Computed values

We ran harmonic phonons in HSE06 (as a correction to r2SCAN's) on chalcopyrite CuGaS2 in I-42d (element: Cu) and found that its lowest optical phonon at Γ (negative if imaginary) by HSE06 is 80 cm⁻¹, its highest phonon at Γ without the LO shift by HSE06 is 364 cm⁻¹, its lowest phonon among the waves that double the cell (negative if imaginary) by HSE06 is 69 cm⁻¹, its most imaginary phonon (negative, or 0 if there is none) by HSE06 is 0 cm⁻¹, its top of the phonon spectrum by HSE06 is 394 cm⁻¹ and its mean phonon frequency by HSE06 is 216 cm⁻¹. Measurements on CuGaS2 (I-42d) find a highest zone-centre phonon of 372 cm⁻¹ (chalcopyrite, Raman spectroscopy).